Calculated properties

According to r²SCAN, SrLaAlS4 (space group P21/m) has an effective mass of holes in the b direction of 0.30 m₀, a mh* (8° from a*) of 2.8 m₀ and a hole eff. mass (8° from c) of 9.3 m₀.
At the r²SCAN level, barium cuprate (BaCuO2) (space group #194) shows an energy above the hull (EAH) of 179 meV atom⁻¹, an E_coh per atom of 4.59 eV per atom and a density of 4.41 g/cc.
According to r2SCAN+U+rVV10, CsHgCo2Br8 (space group #148) has a net magnetic moment μ of 0.00 μB per atom.
At the r2SCAN + SOC level, Hg2CdS3 (space group Cc) (remark: The undoped crystal's own electrons and holes change the coefficient by 10 μV/K or more up to 10¹⁹ per cm³ at 600 K and up to 10¹⁹ at 900 K, and the second set's often at heavier doping and lower temperature too. Those values, of which some even have their sign reversed, hang on the gap, and on giving electrons and holes the same relaxation time. r2SCAN usually makes a gap too narrow. HSE06 gives these bands a gap of 0.94 eV) shows a σ3/τ (undoped, 300 K) of 0.0025 ×10¹⁸ per Ω m s, a σ3/τ (undoped, 600 K) of 0.17 ×10¹⁸ per Ω m s and a σ3/τ (undoped, 900 K) of 0.80 ×10¹⁸ per Ω m s.
At the HSE06 level, the (010) MgZn2O3 surface (space group #9) (terminated by MgZnO2 over MgZnO2, from the bulk band edges) shows a conduction band minimum below the vacuum level of 3.36 eV.
According to r2SCAN shifted to the HSE06 gap, La2OS2 (space group P21/c) has a refractive index n (λ → ∞) of 2.36, an ε∞ of 5.55, an index of refraction n for 589 nm light of 2.47, a long-wavelength Δn of 0.047, a birefringence (λ = 589 nm) of 0.057 and a Vd of 16.
At the PET-OMAD-S (machine-learned potential) level, Ti7MnGe4 (space group #12) (remark: without LO-TO splitting) shows a highest phonon wavenumber at q = 0 (without LO–TO splitting) of 368 cm-1.
According to r²SCAN, ZnV2S4 (space group #46) has a conduction-band effective mass of 7.20 m₀.
At the PBE0 level, orthorhombic perovskite lanthanum gallium oxide shows a bulk elastic modulus of 179 GPa. In the lab, LaGaO3 (Pnma) shows a bulk modulus of 165 GPa (second-order Birch-Murnaghan fit to published V-P data).
According to r²SCAN, YZr2Fe (space group #71) has an avg. Bader charge (Y) of 1.32 e, an avg. Bader charge (Zr) of 0.26 e and an avg. Bader charge (Fe) of -1.84 e.
At the r²SCAN level, La3Y2Ir2 (space group #12) shows a NN Y–Ir separation of 2.81 angstrom and a NN La–Ir separation of 2.94 angstrom.
According to r2SCAN+U, MnCr2IrO8 (space group #65) has a NN Mn–O separation of 1.90 angstrom, a NN Cr–O separation of 1.91 angstrom and a NN Ir–O separation of 1.93 angstrom.
At the r²SCAN level, Mg3Rh4Si (space group I4/mmm) shows a Drude plasma energy of 5.9 eV, a r.m.s. band velocity at the Fermi level of 0.76 ×10⁶ m/s, a logarithmic average phonon frequency ω_log of 19 meV, an Allen–Dynes root-mean-square phonon frequency ω2 of 24 meV, a λ⟨ω²⟩ of 87 meV² and a phonon energy at 50% of the integrated e-ph coupling strength λ of 18 meV.
According to r²SCAN, a substitutional C impurity at the N site (C_{N}) (site 4 of 4) in ordered Ga0.75Al0.25N (space group #160) (1-in-16 replacement) has a ΔE_sub of 4.51 eV.
According to r²SCAN, Zr3SiC2 (space group #194) has a D(EF) of 0.28 per eV per atom.
At the r2SCAN+rVV10 level, Ba8HgN4 (space group #166) (remark: the magnetic order is undecided) shows a maximum atomic magnetic moment μ_max of 0.16 μB, a Js of 0.00 T, an unsigned degree of spin polarisation at EF of 0.00 % and a magnetic energy difference ΔE = E_other − EFM (lowest-energy other order) of -2 meV per magnetic atom.
According to LDA, Zr4InGe (space group #124) has a DOS within ~0.4 eV of EF of 0.909 states/eV per atom.
At the r²SCAN level, BaAg2VSeS3 (space group #1) shows a single-crystal elastic constant C45 of -0.4 GPa, a single-crystal elastic constant C46 of -2.6 GPa and a single-crystal elastic constant C56 of 1.8 GPa.
According to MACE-MPA-0 (machine-learned potential), BaPbSn2O6 (space group #123) (remark: without LO-TO splitting) has a highest phonon wavenumber at q = 0 (without LO–TO splitting) of 664 cm-1.
According to r²SCAN, WNiB2 (space group #62) has a 5d orbital population per W atom (occupied states) of 4.9, an EF-referenced center of mass of the occupied W 5d partial DOS of -4.08 eV, a 3d orbital population per Ni atom (occupied states) of 8.7, an EF-referenced center of mass of the occupied Ni 3d partial DOS of -2.90 eV, a 2p orbital population per B atom (occupied states) of 2.7 and an EF-referenced center of mass of the occupied B 2p partial DOS of -5.92 eV.
At the r²SCAN level, Ba3WN4 (space group #61) shows an elongation of the equilibrium crystal shape of 1.14, an equilibrium morphology flatness of 1.153, a dominant facet family's share of the equilibrium crystal shape (ECS) area of 50 %, a Wulff-averaged surface energy of 0.62 J m-2, a formation energy E_f of 5 nm NPs of -1.022 eV per atom and an ECS sphericity of 0.86.
At the DD-RSH-CAM level, a Sb vacancy (V_{Sb}) in ScGeSbO6 (space group #102) shows a (-4/-5) charge transition level above the VBM of 3.84 eV and a (-4/-5) charge transition level below the CBM of 1.26 eV.
At the r²SCAN level, Cu2ZrGa (space group #225) shows a CIELAB lightness L* of 73, an a* value of 6, a b* coordinate in CIELAB colour space of -1 and a metric chroma C*ab of 6.
At the r²SCAN level, CaGa7 (space group #12) shows a calcium 3d density of states at the Fermi energy per eV per calcium atom of 0.31, a gallium 4s density of states at the Fermi energy per eV per gallium atom of 0.080 and a gallium 4p density of states at the Fermi energy per eV per gallium atom of 0.19.